formula, symmetry, case, method, mean atomic volume [Å3/atom], experiment
yttrium indium telluride (YInTe2), "R-3m, #166", -, r2SCAN, 34.1, -
cesium yttrium bismuth telluride (CsY12Bi9Te6), "P-31m, #162", -, r2SCAN+rVV10, 36.8, -
La4GeCBi, "Cmcm, #63", -, r2SCAN, 30.6, -
Co2FeGa intermetallic, "P4/mmm, #123", -, r2SCAN, 11.5, Co2FeGa (Fm-3m): volume 11.80 Å³/atom (diffraction)
potassium thallium cadmium bromide (KTl2CdBr5), "Cmc2_1, #36", -, r2SCAN+rVV10, 34.0, -
FeCoB2, Imma, -, MACE-MPA-0 (machine-learned potential), 7.8, -
Ni5Sn3 intermetallic, "C2/c, #15", -, r2SCAN, 14.3, -
copper palladium fluoride (Cu2PdF8), "P2_1/c, #14", -, r2SCAN, 12.5, -
barium zinc silicide (BaZn3Si), "I4mm, #107", -, PET-MAD-S 1.6 (machine-learned potential), 20.8, -
thallium copper uranium selenide (Tl2Cu2USe4), "C2/m, #12", -, r2SCAN+rVV10, 24.6, -
LiMgPdSn intermetallic, "F-43m, #216", -, r2SCAN, 16.9, volume 16.54 Å³/atom (diffraction)
CsKHfF6, P312, -, rev-vdW-DF2, 23.2, -
manganese aluminum germanide (MnAlGe), "Amm2, #38", -, r2SCAN, 16.1, MnAlGe (P4/nmm): volume 15.15 Å³/atom (diffraction)
Rb2PtI2Cl4, "I4/mmm, #139", -, r2SCAN+rVV10, 30.7, -
Mg6Zn3HgS2Te8, Cm, -2% biaxial strain in the (100) plane, r2SCAN, 29.4, -
barium palladium antimonide (BaPd2Sb2), "I4/mmm, #139", +3.6% uniaxial strain along [100], LDA, 24.1, -
PdGeSeS2, C2/m, -, r2SCAN+rVV10, 22.4, -
strontium calcium palladium oxide (Sr7CaPd2O12), "R32, #155", -, r2SCAN, 14.5, -
francium yttrium selenide (FrYSe2), "R-3m, #166", -1.6% uniaxial strain along [11-20], HSE06, 33.1, -
ScGeSe3, "R-3, #148", -, r2SCAN, 26.0, -
Mg2HgSTe2, "Imm2, #44", -, HSE06, 30.5, -
Y3RhPt2InSn2, "Amm2, #38", -, r2SCAN, 21.4, -
Sr2NiZnGa2, Ibam, -, r2SCAN, 23.5, -
Cd4Zn2S3Te3, Cm, +1% biaxial strain in the (001) plane, PET-OMat-S (machine-learned potential), 29.0, -